[r²SCAN] ZrNbGa (I4/mmm): volume per atom = 18.9 Å³/atom
[vdW-DF-cx] LiN3 (lithium nitride) (C2/m): isotropic shear modulus = 15.2 GPa, tensile modulus (isotropic) = 39.9 GPa, polycrystalline Poisson's ratio ν = 0.311, elastic tensor component C11 = 66.7 GPa, elastic tensor component C12 = 17.0 GPa, elastic tensor component C13 = 15.4 GPa
[r²SCAN] Nb2Fe2BiSb (niobium iron bismuth antimonide) (Pm): density of states effective mass for electrons = 0.55 m_e, effective conduction band density of states (300 K) = 1e+19 cm^-3, energy difference between the first and second conduction bands = 0.03 eV, effective hole mass = 1.1 m_e, hole density-of-states effective mass = 3.1 m_e, effective valence band density of states (300 K) = 1.4e+20 cm^-3
[r²SCAN] KSmPdO3 (potassium samarium palladium oxide) (C2/m): bulk modulus B_0 = 85 GPa
[HSE] Mn4C (manganese carbide) (Pm-3m): D(E) averaged from about 0.2 eV below to about 0.2 eV above E_F = 0.550 states/eV per atom, spin polarisation in the vicinity of the Fermi level = -65.72 %, maximum local spin moment = 4.405 Bohr magnetons
[r2SCAN+D3(BJ)] RuSe2 (ruthenium selenide) (C2/m): volume per atom = 19.8 Å³/atom [expt.: RuSe2 (Pa-3): volume 17.41 Å³/atom (diffraction)]
[r²SCAN] Sc-Hf compound ScHf7 (Immm): real dielectric function ε_1(633 nm) = -1.1, dielectric loss factor ε″ at 633 nm wavelength = 23
[optB88-vdW] La-Nb-Al compound LaNb2Al4 (I4/mmm): D(E) averaged from about 0.2 eV below to about 0.2 eV above E_F = 0.852 states/eV per atom
[r²SCAN] Mg-Cu-Al compound MgCu4Al (F-43m): shear modulus G = 40.5 GPa, Young's modulus = 110 GPa, Poisson ratio (ν) = 0.35, volumetric mass density = 6.34 g/cc, B = 124 GPa, A^U = 0.48
[r2SCAN+rVV10] Ba2CdSe3 (barium cadmium selenide) (Pnma): ΔE_hull = 0.0 meV/atom, cohesive energy E_c = 4.18 eV/atom, volumetric mass density = 5.56 g/cc
[r²SCAN] orthorhombic ZnGeN2 (Pna2_1), under biaxial strain of +2.25% in the (001) plane (remark: without LO-TO splitting): maximum zone-center phonon frequency (no LO-TO splitting) = 766 cm^-1 [expt.: unstrained ZnGeN2 (Pna21): highest zone-centre phonon 785.9 cm⁻¹ (single crystal, polarized micro-Raman)]
[HSE] Ba3Cr2O6 (barium chromium oxide) (R-3c): maximum absolute site-projected moment within Cr spheres = 2.49 Bohr magnetons
[r2SCAN+U] Mo4O4(PO4)5 (Cc): hole effective mass along a = 4.8 m_e, m_h* along b = 20 m_e
[r2SCAN and r2SCAN+rVV10] MgZnSe2 (Cm): max. EO coefficient r_ij = 1.62 pm/V, largest product of the cubed refractive index and the Pockels coefficient = 19.2 pm/V, max. EO figure of merit n³r/ε_r (ε_r parallel to the field) = 2.44 pm/V
[HSE] glassy Si4N2O5, N interstitial (N_i), mean value for the sites sampled (remark: this method missed its lab check in oxides; a learned potential made the glass; HSE06 spreads holes too much in silica; only 1 of 6 sites gave a value): vertical transition level (-2 → -1) relative to the valence band maximum = 1.26 eV, vertical CTL (-2 → -1) depth from the CBM = 4.07 eV
[r2SCAN0] KLuW2O8 (C2/c): Debye temperature (Θ_D) = 325 K [expt.: Debye temperature 303 K (calorimetric, T^3 term of the low-temperature heat capacity)]
[r2SCAN+D3(BJ)-ATM] Hf8CN4 (R-3m), O dopant on a N site (O_N) (site 2 of 2), 1 in every 8 substituted: D(E) averaged from about 0.4 eV below to about 0.4 eV above E_F = 0.429 states/eV per atom
[r²SCAN] Sc5Ta2B13 (Cmcm), (131) surface: surface formation energy = 2.77 J/m^2
[r2SCAN + SOC] Tl2Se3 (C2/c), electrons (remark: The undoped crystal's own electrons and holes change the coefficient by 10 μV/K or more up to 10¹⁸ per cm³ at 900 K, and the second set's often at heavier doping and lower temperature too. Those values hang on the gap, and on giving electrons and holes the same relaxation time. r2SCAN usually makes a gap too narrow. HSE06 gives these bands a gap of 0.97 eV): maximum PF/τ at room temperature = 12 ×10¹⁰ W/(m K² s), maximum PF/τ at 600 K = 37 ×10¹⁰ W/(m K² s), maximum PF/τ at 900 K = 62 ×10¹⁰ W/(m K² s)
[GGA-PBEsol] PNO (I212121): volume per atom = 12.6 Å³/atom
[HSE] sulvanite Cu3NbS4: computed smallest valence-to-conduction band separation at the same k-point = 3.11 eV
[r2SCAN+rVV10] Ca-In-Bi compound Ca5In2Bi6 (Pbam): Ca 3d PDOS at E_F (states/eV/Ca atom) = 0.078, In 5s PDOS at E_F (states/eV/In atom) = 0.005, In 5p PDOS at E_F (states/eV/In atom) = 0.043, Bi 6s PDOS at E_F (states/eV/Bi atom) = 0.007, Bi 6p PDOS at E_F (states/eV/Bi atom) = 0.27
[DD-r2SCANH] CaZrF6 (Fm-3m), on the lattice of CaTiF6: computed electronic band gap = 13.79 eV
[r²SCAN] MoMnB2 (molybdenum manganese boride) (Amm2): occupation n_4d per Mo atom = 5.2, band center ε_4d − E_F of occupied Mo states = -3.55 eV, occupation n_3d per Mn atom = 5.7, band center ε_3d − E_F of occupied Mn states = -2.80 eV, occupation n_2p per B atom = 2.6, band center ε_2p − E_F of occupied B states = -5.10 eV